Simulation summary

HSE06 gives CaSnO3 in R3c a lowest optical phonon at the zone centre (negative if imaginary) of 170.0 cm⁻¹.
r2SCAN+rVV10 gives amorphous silicon calcium oxynitride (Ca/(Si+Ca) = 0.37, N/(N+O) = 0.4) (remark: a learned potential made the glass; this method failed its lab check; its conductivities tend to be low) a Allen-Feldman thermal conductivity at 300 K of 0.907 W/(m K) and a thermal diffusivity at 300 K of 0.448 mm²/s.
r2SCAN gives the (111) surface of TaNi12CuZn2 in I4/mmm a surface energy of 2.1 J/m².
r2SCAN predicts that HfRhIrZn in F-43m, #216 has a nearest neighbours (Hf–Ir) of 2.71 Å and a nearest neighbours (Rh–Zn) of 2.71 Å.
r2SCAN+rVV10 gives CdC2O2N2H6I2 in P-1, #2 (remark: without LO-TO splitting) a highest zone-center phonon of 3577 cm⁻¹.
rev-vdW-DF2 predicts that lithium hydroxide in P4/nmm, #129 has a volume of 9 Å³ per atom. As measured, it has a volume of 9.08 Å³/atom (diffraction).
r2SCAN gives epsilon-ZrH2 in I4/mmm a unscreened plasma energy of free electrons of 3.73 eV, a lowest plasmon of 10.88 eV, a plasmonic quality −ε1/ε2 at 633 nm of 0.03, a sunlight absorbed by an opaque piece of 45 %, a daylight through a 10 nm film of 28 % and a width of hyperbolic range of 0.00 eV.
rev-vdW-DF2 gives TeSe2 in C2/m, #12 (ε_biax = -3% in the (100) plane) (remark: doubtful: the result may have an error that comes from the set-up or the analysis) a strain normal to the (100) plane of 2.124 %.